{"compound": "Cd2SSe", "space_group": "P3m1", "method": "PET-OMat-S (machine-learned potential)", "average volume per atom [Å3/atom]": 28.0}
{"compound": "AgCsCl2", "space_group": "P3121", "method": "r2SCAN+rVV10", "average volume per atom [Å3/atom]": 34.5, "expt.": "AgCsCl2 (Cmcm): volume 29.84 Å³/atom (diffraction)"}
{"compound": "Cu5LuS4", "space_group": "P21/m", "method": "GGA-PBE", "average volume per atom [Å3/atom]": 17.3}
{"compound": "Ce3BaO4Cl4", "space_group": "P4mm", "method": "r2SCAN+D3", "average volume per atom [Å3/atom]": 19.3}
{"compound": "Sn3In3Au4", "space_group": "P-6m2", "method": "r²SCAN", "average volume per atom [Å3/atom]": 23.6}
{"compound": "ZnBiO2Cl", "space_group": "P4mm", "method": "r2SCAN+rVV10", "average volume per atom [Å3/atom]": 17.6}
{"compound": "ZnBeSe2", "space_group": "P3m1", "method": "GGA-PBEsol", "average volume per atom [Å3/atom]": 19.6}
{"compound": "BiLaBa2O6", "space_group": "I4/m", "method": "r²SCAN", "average volume per atom [Å3/atom]": 17.0}
{"compound": "Ac2MgTiO6", "space_group": "R-3", "method": "r²SCAN", "average volume per atom [Å3/atom]": 12.7}
{"compound": "zinc-blende InP", "space_group": "F-43m", "method": "GGA-PBE", "average volume per atom [Å3/atom]": 26.7, "expt.": "volume 25.27 Å³/atom (diffraction)"}
{"compound": "Sn2Pb2S2TeSe", "space_group": "Pmm2", "system": "SL with (m, n) = (2, 2)", "method": "GGA-PBE", "average volume per atom [Å3/atom]": 30.1}
{"compound": "zinc-blende cadmium(II) sulfide", "method": "GGA-PBEsol", "average volume per atom [Å3/atom]": 24.6, "expt.": "volume 24.81 Å³/atom (diffraction)"}
{"compound": "Cs2SnPbCl6", "space_group": "P4/mmm", "system": "1 + 1 superlattice", "method": "PET-OMat-S (machine-learned potential)", "average volume per atom [Å3/atom]": 36.8}
{"compound": "In2Au", "space_group": "Fm-3m", "system": "uniaxial strain ε = +1% along [001]", "method": "GGA-PBE", "average volume per atom [Å3/atom]": 24.8, "expt.": "unstrained In2Au (Fm-3m): volume 22.91 Å³/atom (diffraction)"}
{"compound": "Cs2NaBr3", "space_group": "Immm", "method": "r2SCAN+rVV10", "average volume per atom [Å3/atom]": 40.7}
{"compound": "AlInPAs", "space_group": "C2", "method": "GGA-PBEsol", "average volume per atom [Å3/atom]": 24.0}